First-principles data

Formula & Space group & System & Method & Mean atomic volume [Å³/atom] & measured \\
\hline
Ba3Nb2MoO9 & P-3m1 & - & r2SCAN+U & 13.9 & - \\
Zn10Ni2Sc & Cmcm, no. 63 & - & DFT-r2SCAN & 14.0 & - \\
Rb2HfGe3O9 & P63/m & - & r2SCANh & 15.8 & - \\
Cu4W3NbTi4 & P-1, no. 2 & - & DFT-r2SCAN & 14.8 & - \\
Mg0.125Zn0.875GeAs2 & I-42d, no. 122 & substitutionally disordered alloy & DFT-r2SCAN & 22.8 & - \\
AgCo4WNb2 & Pmmm, no. 47 & +3% axial strain in the [100] direction & DFT-PBEsol & 13.3 & - \\
ZrAgKTeSe2 & P21/m, no. 11 & - & r2SCAN+rVV10 & 26.9 & - \\
Ir4Fe3 & I4/mmm, no. 139 & - & DFT-r2SCAN & 13.4 & - \\
defect chalcopyrite In2HgTe4 & - & - & PBE0 & 36.1 & volume = 33.81 Å³/atom (diffraction) \\
Chevrel-phase Mo6SmS8 & - & - & DFT-r2SCAN & 18.4 & - \\
Bi2PbCd & I-42d, no. 122 & - & PET-OMAD-S (machine-learned potential) & 39.0 & - \\
Y4CTe3 & Cmmm & - & r2SCAN+rVV10 & 25.9 & - \\
AgIr2La4 & R-3m, no. 166 & - & r2SCAN+rVV10 & 30.7 & - \\
scheelite-type BiAsO4 & - & - & DFT-r2SCAN & 12.7 & volume = 12.58 Å³/atom (diffraction) \\
KRbS6 & C2/m, no. 12 & - & DFT-PBEsol & 27.1 & - \\
Ba6As2PCl3 & C2/m & - & r2SCAN+rVV10 & 35.5 & - \\
body-centered cubic Ge & Im-3m, no. 229 & - & MACE-MPA-0 (machine-learned potential) & 19.6 & Ge (Fd-3m): volume = 22.63 Å³/atom (298 K, diffraction) \\
AuCrTiMoO6 & Pmn21 & - & r2SCAN+U & 13.4 & - \\
Nb4TiS8 & P63/mmc, no. 194 & - & DFT-r2SCAN & 18.3 & - \\
Zr2V3Ru & R-3m & - & DFT-r2SCAN & 16.5 & - \\
MgSc2GeO6 & P-3m1 & +1.6% biaxial strain in the (0001) plane & DFT-r2SCAN & 11.9 & - \\
ZrCa3O5 & C2/m, no. 12 & - & DFT-r2SCAN & 14.9 & - \\
CaZnGeO4 & Cmcm & - & DFT-r2SCAN & 12.8 & - \\
FeMnSi3 & P-4c2, no. 116 & - & DFT-r2SCAN & 12.2 & - \\
Bi3AuFe & P21/m, no. 11 & - & HISS & 25.8 & - \\
YSb2 & Cmce & - & r2SCAN+rVV10 & 27.6 & - \\
ZrSi2Ge & I4/mmm, no. 139 & - & DFT-r2SCAN & 16.7 & - \\
Pd2RuSi4 & R-3m, no. 166 & - & SG4 & 15.2 & - \\
ZnLiGe & P63/mmc, no. 194 & - & r2SCAN+SOC & 16.0 & ZnLiGe (P-6m2): volume = 16.49 Å³/atom (diffraction) \\
MnNaFr2H6 & P-3m1, no. 164 & - & DFT-r2SCAN & 19.5 & - \\
Cd2Ca3AsP3 & Cm, no. 8 & - & PET-OMAD-S (machine-learned potential) & 21.9 & - \\
AlS & P63/mmc, no. 194 & - & DFT (LDA) & 20.9 & - \\